Simulation summary

| crystal | space group | case | theory | result | observed |
|---|---|---|---|---|---|
| tin(IV) fluoride | Ccce, orthorhombic | - | r2SCAN+rVV10 | m*$_{h}$,a 2.9 mₑ; hole effective mass along the c axis 6.2 mₑ; hole mass along the b-axis 44 mₑ | - |
| ilmenite-type magnesium metagermanate | - | - | GW (G₀W₀@r2SCAN) | calculated E$_{g}$ (direct) 7.14 eV; quasiparticle renormalization factor Z at the VBM 0.80; quasiparticle weight at the conduction band minimum 0.85; calculated E$_{g}$ (with SOC) 7.01 eV; calculated min. direct gap (incl. SOC) 7.13 eV | MgGeO3 (Pbca): optical gap 5.68 eV (polycrystal, 295 K, diffuse reflectance) |
| CaCrZr$_{2}$N$_{4}$ | Cmcm, orthorhombic | - | r2SCAN meta-GGA | minimum chromium–nitrogen bond distance d$_{min}$ 1.87 Å; minimum zirconium–nitrogen bond distance d$_{min}$ 2.12 Å; minimum calcium–nitrogen bond distance d$_{min}$ 2.53 Å | - |
| GdCu$_{4}$Tl | F$\bar{4}$3m, cubic | - | r2SCAN meta-GGA | average atomic basin volume of gadolinium from Bader analysis 16.2 Å3; average atomic basin volume of copper from Bader analysis 14.0 Å3; average atomic basin volume of thallium from Bader analysis 22.6 Å3 | - |
| Pb(001) on LaOBr(001) (matlockite structure) | - | - | r2SCAN+rVV10 with HSE06 band edges | Φ$_{Bn}$ 1.26 eV | - |
| Zr$_{6}$Ni$_{2}$N | C2/m, monoclinic | - | r2SCAN meta-GGA | magnitude of C$_{Q}$(N) 0.183 MHz; highest pure quadrupole resonance frequency of nitrogen 0.172 MHz | - |
| Mo$_{3}$Ru$_{2}$Ni(11$\bar{2}$0) | P$\bar{6}$m2, hexagonal | 6.8 Å thin film | DFT (PBEsol) | density of states within about 0.2 eV of the Fermi energy 1.103 states/eV per atom | - |
| Ga2TaSbO8 | Cmmm | - | r2SCAN meta-GGA | V/N 10.8 Å³ per atom | - |
| Zr$_{10}$AlSnSb$_{4}$ | I422, tetragonal | - | DFT (PBEsol) | elastic stiffness coefficient c$_{33}$ 195.7 GPa; elastic stiffness coefficient c$_{44}$ 38.17 GPa; Poisson's ratio (Voigt–Reuss–Hill average) 0.295 | - |
| NbAl | Cmmm | - | r2SCAN meta-GGA | bare Drude plasma energy 5.64 eV; unscreened plasma energy (minimum over polarisation directions) 4.97 eV; lowest plasmon energy 16.63 eV; quasi-static Q$_{LSPR}$ (−ε$_{1}$/ε$_{2}$) at 633 nm 0.24; total solar absorptance of an opaque surface 38 %; fraction of daylight transmitted by a 10-nm-thick film 28 % | - |
| AgCu$_{2}$SiSe$_{4}$ | I$\bar{4}$2m, tetragonal | - | r2SCAN meta-GGA | interband contribution to ε$_{2}$ at 0.5 eV 21; interband contribution to ε$_{2}$ at 0.75 eV 7.5; interband contribution to ε$_{2}$ at 1 eV 5.6; interband contribution to ε$_{2}$ at 1.25 eV 2.0; interband contribution to ε$_{2}$ at 1.5 eV 1.3; interband contribution to ε$_{2}$ at 2 eV 0.43 | - |
| CaPdF5 | C2/c | - | r2SCAN meta-GGA | bandgap pressure coefficient α$_{P}$ -22.4 meV/GPa; calculated slope of E$_{g}$ versus the natural logarithm of volume 1.69 eV; calculated a$_{V}$ (lowest direct gap) 1.13 eV; logarithmic volume derivative of the magnetic moment 0.45; bulk modulus −V(∂P/∂V) 75.5 GPa | - |
| CoRh$_{12}$Pt$_{3}$ | P4/mmm, tetragonal | - | r2SCAN meta-GGA | DOS at E$_{F}$ with SOC 1.29 per eV per atom; spin-orbit-corrected cohesive energy E$_{coh}$ 5.21 eV/atom | - |
| Sc$_{3}$TiTa$_{3}$N$_{8}$ | R$\bar{3}$m, rhombohedral | - | r2SCAN meta-GGA | volume-normalized absorption cross section of a small nanosphere in water (400–700 nm) 24 μm²/μm³; volume-normalized absorption cross section of a small nanosphere in water (700–1350 nm) 11 μm²/μm³ | - |
| strontium stannate | R$\bar{3}$c, rhombohedral | - | r2SCAN meta-GGA | splitting of the top two valence bands 0.34 eV | - |
| KNa2VO4 | I-42m | - | DD-r2SCANH | calculated minimum direct band gap 7.682 eV | - |
| Ca$_{3}$Ir$_{2}$Ga$_{3}$ | Pnma, orthorhombic | - | r2SCAN meta-GGA | DOS at E$_{F}$ 0.45 per eV per atom | - |
| Zr2PdAl6 | P-3m1 | - | r2SCAN meta-GGA | interband contribution to ε$_{2}$ at 0.5 eV 65; interband contribution to ε$_{2}$ at 0.75 eV 50; interband contribution to ε$_{2}$ at 1 eV 43; interband contribution to ε$_{2}$ at 1.25 eV 35; interband contribution to ε$_{2}$ at 1.5 eV 31; interband contribution to ε$_{2}$ at 2 eV 24 | - |
| PuPt | Cmcm | - | r2SCAN meta-GGA | formation enthalpy -1.06 eV/atom | - |
| MgHfZn$_{11}$ | C2/m, monoclinic | - | r2SCAN meta-GGA | bare Drude plasma energy 5.11 eV; unscreened plasma energy (minimum over polarisation directions) 4.68 eV; lowest plasmon energy 12.85 eV; total solar absorptance of an opaque surface 35 %; fraction of daylight transmitted by a 10-nm-thick film 10 %; hyperbolic window width 0.00 eV | - |
| tetragonal InGaP$_{2}$ (100) [zincblende (110)] on top of rock-salt MgO (100) | - | - | r2SCAN+rVV10 | work of separation W$_{sep}$ 0.44 J m-2; shortest film–substrate distance 2.32 Å; interface dipole 1.15 eV | - |
| InAl$_{3}$Sb$_{4}$ | P$\bar{4}$3m, cubic | aluminum-on-indium antisite, under the most favorable growth conditions for the defect | r2SCAN+rVV10 with HSE06 band edges | formation energy ΔE$_{f}$ with the Fermi level at the center of the bandgap -0.04 eV | - |
| C$_{14}$H$_{8}$Ag$_{2}$N$_{8}$ | P$\bar{1}$, triclinic | conduction electrons | r2SCAN + spin-orbit coupling | (PF/τ)_max (300 K) 5.5 ×10¹⁰ W/(m K² s); (PF/τ)_max (600 K) 11 ×10¹⁰ W/(m K² s); (PF/τ)_max (900 K) 12 ×10¹⁰ W/(m K² s) | - |
| palladium selenite | P2$_{1}$/m, monoclinic | fluorine substituting for oxygen, crystallographic site 4f, (x, y, z) = (0.3, 0.54, 0.29) | DD-RSH-CAM | trap level E$_{t}$ − E$_{v}$ (+1/0) 2.24 eV; trap depth E$_{c}$ − E$_{t}$ (+1/0) 2.25 eV; trap level E$_{t}$ − E$_{v}$ (0/-1) 2.81 eV; trap depth E$_{c}$ − E$_{t}$ (0/-1) 1.67 eV | - |